Q: What does r2SCAN+rVV10 give for tetragonal Ga1 Ni1 Zr4 (space group No. 97)?
A: The D(E) averaged from about 0.2 eV below to about 0.2 eV above EF is 1.032 states/eV per atom.

Q: What does r2SCAN give for ilmenite AgBiO₃?
A: The Drude plasma energy ħΩ_p is 0.77 eV, the root-mean-square Fermi velocity is 1.52 ×10⁵ m/s, the interconnect figure of merit ρλ is 191 ×10⁻¹⁶ Ω m², the ħω_p,min is 0.75 eV, the maximum plasma frequency is 0.79 eV and the product of resistivity and electron mean free path along the most favourable axis is 170 ×10⁻¹⁶ Ω m².

Task: estimate the r2SCAN result for orthorhombic N6 Sr1 (space group No. 70).
Answer: K0 42 GPa
As measured, it has a bulk modulus of 26 GPa.

Q: What does r2SCAN give for tetragonal Ga4 Gd2 Ge2 Rh1 (space group No. 139)?
A: The Vzz(Gd) is -0.53 ×10²¹ V/m², the EFG asymmetry parameter η at the Gd site is 0.67, the modulus of the gadolinium nuclear quadrupole coupling e²Qq/h is 16.1 MHz, the maximum gadolinium nuclear quadrupole resonance (NQR) frequency is 8.66 MHz, the Vzz(Rh) is 1.21 ×10²¹ V/m² and the EFG asymmetry parameter η at the Rh site is 0.47.

Task: estimate the r2SCAN+rVV10 result for monoclinic Ag1 Br8 Cs2 Hg2 (space group No. 12).
Answer: Vzz(Cs) -4.29 ×10²¹ V/m², EFG asymmetry parameter η at the Cs site 0.47, modulus of the cesium nuclear quadrupole coupling e²Qq/h 0.356 MHz, maximum cesium nuclear quadrupole resonance (NQR) frequency 0.074 MHz and EFG asymmetry parameter η at the Ag site 0.11

Task: estimate the r2SCAN result for CeRhSn (space group P-62m).
Answer: Drude plasma energy ħΩ_p 1.10 eV, root-mean-square Fermi velocity 0.77 ×10⁵ m/s, interconnect figure of merit ρλ 39.9 ×10⁻¹⁶ Ω m², ħω_p,min 0.99 eV, maximum plasma frequency 1.29 eV and product of resistivity and electron mean free path along the most favourable axis 30.3 ×10⁻¹⁶ Ω m²

Q: What does PBEsol give for α-Li₂O?
A: The mean atomic volume is 8.0 A^3/atom.
Experimentally, it has a volume of 8.26 Å³/atom (diffraction).

Task: estimate the HISS+SOC result for orthorhombic Lu2 O5 Zr1 (space group No. 63).
Answer: calculated smallest valence-to-conduction band gap at the same k-point 6.670 eV

Task: estimate the r2SCAN result for orthorhombic Pt3 Rb1 (space group No. 59).
Answer: average Bader volume of Rb 30.9 Å³ and average Bader volume of Pt 25.3 Å³

Task: estimate the r2SCAN result for orthorhombic Ge1 Ru1 Y1 (space group No. 62).
Answer: mean atomic volume 18.6 A^3/atom

Task: estimate the r2SCAN+rVV10 with HSE06 band edges result for Sc₂O₃ (110) covered by TiAl (001) (remark: this method failed a lab check: a barrier's change between two metals on one substrate).
Answer: φBn 1.16 eV and φBp 4.52 eV

Task: estimate the r2SCAN result for tetragonal Hf1 Si1 V1 (space group No. 129).
Answer: resistivity temperature coefficient α at 300 K 0.40 % per K, resistivity ρ at T = 77 K 1.5 μΩ-cm, lowest 8 nm nanowire resistivity among the three axes at 300 K 30 μΩ-cm, current-weighted electron mean free path at 300 K 11 nm, transport relaxation time τtr (Drude model, 300 K) 22 fs and electronic thermal conductivity κe at 300 K estimated using the Wiedemann-Franz law 48 W/(m K)

Task: estimate the r2SCAN result for the (101) surface plane of orthorhombic Hf1 Mg1 Sc2 (space group No. 59) (slab: large).
Answer: oxygen adsorption energy calculated with the r²SCAN functional -3.77 eV

Task: estimate the r2SCAN result for monoclinic Ag1 As1 O2 (space group No. 5).
Answer: energy above the convex hull 53 meV per atom, E_coh 3.74 eV/atom and density 5.35 g/cm³

Q: What does r2SCAN give for tetragonal Ca1 Ni2 P4 (space group No. 139)?
A: The calculated band gap Eg is 0.00 eV.

Q: What does SevenNet-0+D3(BJ) (machine-learned potential) give for monoclinic Ba1 F1 Mg1 O4 P1 (space group No. 15)?
A: The Voigt–Reuss–Hill shear modulus is 28.04 GPa, the Hill Young's modulus EH is 76.05 GPa, the Poisson's ratio (Voigt–Reuss–Hill average) is 0.356, the longitudinal wave velocity of the polycrystalline aggregate is 5.441 km/s, the aggregate shear-wave velocity VS is 2.572 km/s and the Debye temperature ΘD from the average sound velocity is 361.9 K.

Q: What does r2SCAN give for monoclinic S2 Sc5 Se5 (space group No. 12)?
A: The total magnetic moment per atom is 0.00 Bohr magnetons per atom.

Q: What does HSE06 give for hexagonal Br3 Zr1 (space group No. 193)?
A: The largest sphere-integrated Zr moment magnitude is 0.24 Bohr magnetons.

Q: What does r2SCAN+SOC give for valence-band holes in triclinic As1 Ca1 O3 (space group No. 2)?
A: The maximum S²σ/τ at 300 K is 8.5 ×10¹⁰ W/(m K² s), the maximum S²σ/τ at 600 K is 11 ×10¹⁰ W/(m K² s) and the maximum S²σ/τ at 900 K is 11 ×10¹⁰ W/(m K² s).

Task: estimate the r2SCAN result for a random solid solution of CaAgₓPt₁₋ₓSb (x = 0.25) (space group No. 62).
Answer: formation enthalpy -0.98 eV/atom

Task: estimate the r2SCAN+rVV10 result for TiC (100)/ZnTe (100) (remark: this method failed a lab check: work of separation).
Answer: separation work 0.885 J/m^2

Q: What does r2SCAN give for LaRhPtP2 (space group P4/nmm)?
A: The K0 is 154 GPa.

Q: What does HSE06 give for hexagonal C2 Nb4 P1 Zn1 (space group No. 187)?
A: The D(E) averaged from about 0.2 eV below to about 0.2 eV above EF is 0.240 states/eV per atom.

Q: What does r2SCAN give for the Y_Ca–Fᵢ complex in fluorite CaF₂ (remark: the host may rearrange around Y_Ca–F_i(-2); the host may rearrange around Y_Ca(-1))?
A: The pairing energy (Y_Ca[-1] + Fᵢ[-1] -> (Y_Ca-Fᵢ)[-2], energy cost of separating the pair) is -0.20 eV.

Q: What does r2SCAN+SOC give for holes in Ba2InSbSe5 (space group Cmc21) (remark: The undoped crystal's own electrons and holes change the coefficient by 10 μV/K or more up to 10¹⁸ per cm³ at 900 K, and the second set's often at heavier doping and lower temperature too. Those values hang on the gap, and on giving electrons and holes the same relaxation time. r2SCAN usually makes a gap too narrow. HSE06 gives these bands a gap of 1.45 eV)?
A: The maximum S²σ/τ at 300 K is 9.5 ×10¹⁰ W/(m K² s), the maximum S²σ/τ at 600 K is 19 ×10¹⁰ W/(m K² s) and the maximum S²σ/τ at 900 K is 24 ×10¹⁰ W/(m K² s).

Task: estimate the r2SCAN+rVV10 result for Zr4TiTe8 (space group C2/m).
Answer: density of states at the Fermi level with spin-orbit coupling 0.43 per eV per atom

Task: estimate the r2SCAN result for B_O (site 1 of 2) in 6H-BaFeO₃ (space group No. 194) (1 in 18).
Answer: max. atomic spin moment ms 3.823 Bohr magnetons

Task: estimate the r2SCAN result for Ge on Si's site next to Se on Si's site in diamond cubic Si (space group Fd-3m).
Answer: E(+2/+1) - E_VBM 0.24 eV and E(+1/0) - E_VBM 0.59 eV

Q: What does r2SCAN+U give for trigonal Cl6 Li1 Pb1 U1 (space group No. 163)?
A: The U-site μ_spin magnitude (incl. SOC) is 2.59 Bohr magnetons and the net spin moment μS from a spin-orbit calculation is 2.89 μB per formula unit.

Task: estimate the r2SCAN with HSE06 band edges result for O_F in rhombohedral F3 Rh1 (space group No. 167).
Answer: N_unpaired (q = 0) 1

Task: estimate the HSE06 result for Fe2GaV (space group Fm-3m) (-2.25% biaxial strain in the (001) plane).
Answer: lowest Γ-point phonon frequency excluding acoustic modes (imaginary reported as negative) 223.2 cm^-1

Task: estimate the B3LYP result for MgCu2-type HfMo₂.
Answer: length of lattice vector a 7.598 Å
When HfMo2 (Fd-3m) is measured, a = 7.555 Å (diffraction).